r²SCAN+rVV10 run on AuSeO4 in P-1, No. 2 finished: energy above the hull (EAH) = 110 meV per atom, cohesive energy of the solid = 3.35 eV per atom, density = 6.16 g/cm^3, formation energy with SOC = -0.362 eV per atom
r2SCAN run on ScMgSn2 in P4/mmm, No. 123 finished: absorptive part of the interband relative permittivity at 0.5 eV = 72, absorptive part of the interband relative permittivity at 0.75 eV = 53, absorptive part of the interband relative permittivity at 1 eV = 33, absorptive part of the interband relative permittivity at 1.25 eV = 29, absorptive part of the interband relative permittivity at 1.5 eV = 22, absorptive part of the interband relative permittivity at 2 eV = 17
r²SCAN+U run on WSiO4 in Cmcm finished: enthalpy of formation = -2.42 eV per atom
r²SCAN+rVV10 run on Ni(N2H5)2(SO4)2 in P-1, (001) surface finished: surface ionisation energy = 5.79 eV
PET-OMAD-S (machine-learned potential) run on Sn2AsI in R-3m, No. 166, on the lattice of Pb2AsI finished: lowest zone-center optical phonon frequency (negative if imaginary) = -28.02 cm^-1
HSE06 run on a-SiO2, gadolinium on the silicon site, mean over sites (remark: this method missed its lab check; a learned potential made the glass; HSE06 spreads holes too much in silica) finished: vertical transition level (0 → -1) relative to the valence band maximum = 3.97 eV, vertical transition level (0 → -1), depth below the conduction band minimum = 3.52 eV, vertical transition level (-1 → 0) relative to the valence band maximum = 0.89 eV, vertical transition level (-1 → 0), depth below the conduction band minimum = 6.60 eV
r²SCAN+rVV10 run on bilayer with ZnPS3 on top of SnS finished: E_bind = 15.2 meV/Å^2, separation between the two sheets = 3.47 angstrom, interface dipole Δ = -0.0680 eV
r2SCAN run on GeS2 in I-42d, +1% biaxial strain in the (100) plane finished: ΔE vs. the undeformed cell = 0.936 meV per atom, average in-plane stress (tensile positive) = 0.597 GPa
r²SCAN+rVV10 run on La2LuSe3 in P-3m1, No. 164 finished: Se 4p electron count per atom (filled states) = 4.5, DOS-weighted average of E − EF over occupied Se 4p states = -4.81 eV
MACE-MPA-0+D3(BJ) (machine-learned potential) run on Cd4ZnHg3Se4Te4 in Cm finished: compression modulus = 41 GPa
r²SCAN+U run on MgCoSnO4 in Imma finished: mean Bader effective charge QB of Mg = 1.75 e, mean Bader effective charge QB of Co = 1.37 e, mean Bader effective charge QB of Sn = 2.53 e, mean Bader effective charge QB of O = -1.41 e
BEEF-vdW run on Cu2HgSnSe2Te2 in Fmm2, No. 42, neutral copper vacancy, 32-atom cell, from the pure elements (remark: doubtful: it includes the strain energy of another functional's geometry) finished: ΔEf = 0.15 eV
r²SCAN+U run on Cu2VO3(PO4) in Cm, No. 8 finished: energy above the hull (EAH) = 12 meV per atom, density = 4.06 g/cm^3
r2SCAN run on Ag2ZnAlS4 in I-4, No. 82 finished: average interband dielectric loss factor ε″ over the 800–2500 nm band = 4.7
r²SCAN with HSE06 band edges run on SrAg2SiS4 in I222, No. 23, phosphorus on the silicon site (remark: further charges may be stable) finished: (+1/-1) defect level above the top of the valence band = 0.94 eV, (+1/-1) defect level below the bottom of the conduction band = 0.77 eV
r2SCAN run on Hf3Cu4Si2 in P-62m, dilute Sb solute (remark: it replaces Si) finished: solution energy at the solubility limit = 0.58 eV, ΔV = 10.3 Å³ per solute atom
r2SCAN run on Na3SbO3 in I-43m, No. 217 finished: 11 component of the elastic stiffness tensor in Voigt notation = 90.6 GPa, 12 component of the elastic stiffness tensor in Voigt notation = 23.3 GPa, 44 component of the elastic stiffness tensor in Voigt notation = 32.2 GPa
r²SCAN with HSE06 band edges run on Rb4Mg3H10 in Cmce, Ba on Rb's site, site 8f at 0 0.04 0.36, in equilibrium with the phases into which the crystal would decompose (remark: further charges may be stable) finished: formation energy (EF = Eg/2) = -0.44 eV
r2SCAN run on RbZnP3O9 in R32, No. 155 finished: principal EFG component Vzz at the Rb site = -8.02 ×10²¹ V/m², Rb-site field-gradient asymmetry parameter = 0.00, magnitude of the Rb quadrupole coupling constant = 25.9 MHz, Rb NQR frequency ν_NQR (highest line) = 12.9 MHz, principal EFG component Vzz at the Zn site = 0.64 ×10²¹ V/m², Zn-site field-gradient asymmetry parameter = 0.00
r²SCAN+rVV10 run on NaReBr6 in C2/m, No. 12 finished: plasma frequency ωp = 0.93 eV, √⟨v_F²⟩ = 1.48 ×10⁵ m/s, bulk resistivity × electron mean free path = 88.9 ×10⁻¹⁶ Ω m², ħω_p,min = 0.69 eV, largest principal value of ωp = 1.27 eV, ρλ along the most favorable axis = 52.4 ×10⁻¹⁶ Ω m²
r2SCAN run on NaMg2InSe4 in Aem2, No. 39 finished: enthalpy of formation = -1.20 eV per atom
HSE06 + SOC run on Ca4GeS5 in I4, No. 79, conduction-band electrons finished: peak τ-scaled power factor σS²/τ at room temperature under the constraint abs(S) ≥ 100 μV K⁻¹ = 11 ×10¹⁰ W/(m K² s), peak τ-scaled power factor σS²/τ at 600 K under the constraint abs(S) ≥ 100 μV K⁻¹ = 38 ×10¹⁰ W/(m K² s)
r²SCAN+U run on VOF in Pmn21 finished: me*[010] = 3.2 m0, electron effective mass along c = 3.8 m0, me* along a = 8.1 m0
r2SCAN run on Co2Mn3O8 in Pmn21, No. 31 finished: asymptotic Curie temperature = -305 K
HSE06 run on Mg2CuInSe4 in P1, No. 1, Cm order with 54% unlike pairs finished: calculated band-gap energy = 0.75 eV
r²SCAN+rVV10 run on WO3(N2O4) in P-421m, No. 113 finished: V/N = 14.7 Å^3/atom
r2SCAN run on cobalt monoboride in Pnma, No. 62 finished: V/N = 7.6 Å^3/atom; vs measured: volume 7.86 Å³/atom (diffraction)
HSE06 + SOC run on LaCuMgSe3 in P21/m finished: intrinsic charge-carrier density (ni, 900 K) = 8.2e+15 cm⁻³
r2SCAN run on Dy2Pt9Ge3 in C2/c finished: Dy 5d electron count per atom (filled states) = 2.1, DOS-weighted average of E − EF over occupied Dy 5d states = -3.64 eV, Pt 5d electron count per atom (filled states) = 9.0, DOS-weighted average of E − EF over occupied Pt 5d states = -3.67 eV, Ge 4s electron count per atom (filled states) = 1.4, DOS-weighted average of E − EF over occupied Ge 4s states = -10.04 eV
HSE06 + SOC run on LiSAF in P-31c, No. 163, holes (remark: The holes are so heavy that they may hop rather than move in bands, which the calculation assumes) finished: thermopower S with 1e+18 carriers/cm³ at room temperature = 860 μV K⁻¹, thermopower S with 1e+19 carriers/cm³ at room temperature = 662 μV K⁻¹, thermopower S with 1e+20 carriers/cm³ at room temperature = 464 μV K⁻¹, thermopower S with 1e+21 carriers/cm³ at room temperature = 269 μV K⁻¹
r2SCAN run on Na5IrO6 in C2/m, No. 12 finished: cohesive energy with SOC = 3.84 eV per atom
DD-RSH-CAM with spin-orbit coupling run on LiSrGaN2 in P-1, No. 2 finished: calculated smallest vertical gap relative to the band gap Eg, both from DD-RSH-CAM = 0.00 eV